According to HSE06+D3, Cd₂ZnSe₂S (Cmc2₁) has a computed smallest direct gap of 2.09 eV, a computed band gap including spin-orbit coupling of 2.00 eV, a density of 5.41 g cm⁻³ and a decomposition energy (negative if stable) of 21 meV atom⁻¹.

According to hybrid DFT (HSE06), Sr₂CaSbO₆ (C2/m) has a computed smallest direct gap of 0.35 eV.

According to hybrid DFT (HSE06), Cu₂Ta₃HS₆ (P6₃/mcm) has a computed smallest direct gap of 0.92 eV.

According to r2SCANh, RbPbIO₆ (P6₃22) has a computed smallest direct gap of 3.09 eV, a computed band gap including spin-orbit coupling of 2.96 eV, a density of 5.35 g cm⁻³ and a decomposition energy (negative if stable) of 35 meV atom⁻¹.

At the hybrid DFT (HSE06) level, Ca₂BiNbO₆ (Cmc2₁) shows a computed smallest direct gap of 4.36 eV, a computed band gap including spin-orbit coupling of 3.92 eV and a computed smallest direct gap including spin–orbit coupling (SOC) of 3.95 eV.

According to hybrid DFT (HSE06), Ba₂MgFe₂B₂P₄O₁₈ (P1) has a computed smallest direct gap of 3.86 eV.

According to hybrid DFT (HSE06), SrCaFe2As2F2 (P4mm) has a computed smallest direct gap of 1.18 eV.

According to hybrid DFT (HSE06), ordered LiZr₀.₅Ti₀.₅RhSn (P4̄m2) has a computed smallest direct gap of 1.79 eV, a computed band gap including spin-orbit coupling of 1.54 eV and a computed smallest direct gap including spin–orbit coupling (SOC) of 1.75 eV.

According to hybrid DFT (HSE06), Sm(HSeO3)(SeO3)·2H2O (P212121) (remark: 4f levels left out) has a computed smallest direct gap of 6.04 eV.

According to LAK, orthorhombic CsPbBr3 (Pnma) (remark: it relaxed far from the starting structure) has a computed smallest direct gap of 2.81 eV.

At the hybrid DFT (HSE06) level, Ag₂WSe₄ (I4̄2m) shows a computed smallest direct gap of 2.01 eV.

When NaI (Fm-3m) is measured, the band gap is 5.9 eV (at an uncertain temperature). According to hybrid DFT (HSE06), NaI (sodium iodide) (P6₃/mmc) has a computed smallest direct gap of 4.60 eV.

At the hybrid DFT (HSE06) level, CsLiPbSe2 (C2/m) shows a computed smallest direct gap of 2.28 eV, a computed band gap including spin-orbit coupling of 1.95 eV and a computed smallest direct gap including spin–orbit coupling (SOC) of 2.05 eV.

At the hybrid DFT (HSE06) level, NaLiY2S4 (Imma) shows a computed smallest direct gap of 3.00 eV and a computed band gap including spin-orbit coupling of 2.97 eV.

According to r2SCAN+rVV10, C8H20AlNO (P-1) has a computed smallest direct gap of 5.03 eV.

At the GW (G0W0 from r2SCAN) level, Cs₂LiY(BH₄)₆ (Fm3̄) shows a computed smallest direct gap of 8.20 eV, a VBM quasiparticle weight Z of 0.81, a quasiparticle residue at the bottom of the conduction band of 0.83, a computed band gap including spin-orbit coupling of 8.18 eV and a computed smallest direct gap including spin–orbit coupling (SOC) of 8.18 eV.

According to hybrid DFT (HSE06), UBr₂F (R3m) has a computed smallest direct gap of 2.35 eV.

At the hybrid DFT (HSE06) level, As₂TeSeS (P2₁/m) shows a computed smallest direct gap of 0.95 eV and a computed band gap including spin-orbit coupling of 0.88 eV.

At the hybrid DFT (HSE06) level, LuCuZrS₄ (Imma) shows a computed smallest direct gap of 0.76 eV, a computed band gap including spin-orbit coupling of 0.75 eV and a computed smallest direct gap including spin–orbit coupling (SOC) of 0.75 eV.

According to hybrid DFT (HSE06), K₃H₅P₄O₁₄ (C2/c) has a computed smallest direct gap of 7.39 eV and a computed band gap including spin-orbit coupling of 7.35 eV.

According to hybrid DFT (HSE06), Cs₃La₂YTe₆ (C2/m) has a computed smallest direct gap of 2.55 eV, a computed band gap including spin-orbit coupling of 1.83 eV and a computed smallest direct gap including spin–orbit coupling (SOC) of 2.42 eV.

In the lab, NdGaO3 (Pnma) shows a smallest direct gap of 6.29 eV (generalized ellipsometry). According to DFT (LDA), orthorhombic neodymium gallate (remark: 4f levels left out) has a computed smallest direct gap of 4.23 eV.

According to hybrid DFT (HSE06), LaCrUO6 (P-31c) has a computed smallest direct gap of 3.20 eV and a computed band gap including spin-orbit coupling of 3.00 eV.

At the DFT (r2SCAN) level, Mg3(BO3)(OH)3 (P63/m) shows a computed smallest direct gap of 4.10 eV.

At the hybrid DFT (HSE06) level, ZnAlPSe (R3m) shows a computed smallest direct gap of 3.12 eV and a computed band gap including spin-orbit coupling of 2.83 eV.

According to r2SCAN+rVV10, C2H8Br3CuNO (P-1) has a computed smallest direct gap of 0.95 eV.

According to hybrid DFT (HSE06), Rb₂CaPaS₄ (P2/m) has a computed smallest direct gap of 2.04 eV.

According to hybrid DFT (HSE06), Rb₂AcBiSe₄ (P2/m) has a computed smallest direct gap of 2.52 eV, a computed band gap including spin-orbit coupling of 1.86 eV and a computed smallest direct gap including spin–orbit coupling (SOC) of 2.03 eV.

According to hybrid DFT (HSE06), C₉H₄OF₄ (P1) has a computed smallest direct gap of 4.38 eV and a computed band gap including spin-orbit coupling of 4.38 eV.

At the hybrid DFT (HSE06) level, C₁₅H₁₀BrNO₂ (Cc) shows a computed smallest direct gap of 3.83 eV and a computed band gap including spin-orbit coupling of 3.82 eV.

At the GW (G0W0 from r2SCAN) level, SrGe(PO₄)₂ (C2/c) shows a computed smallest direct gap of 8.20 eV, a VBM quasiparticle weight Z of 0.81, a quasiparticle residue at the bottom of the conduction band of 0.85, a computed band gap including spin-orbit coupling of 8.03 eV and a computed smallest direct gap including spin–orbit coupling (SOC) of 8.20 eV.

Experimentally, LaOBr (P4/nmm) has an optical gap of 5.35 eV (powder, diffuse reflectance edge). At the HSEsol level, LaOBr (P4/nmm) shows a computed smallest direct gap of 5.08 eV.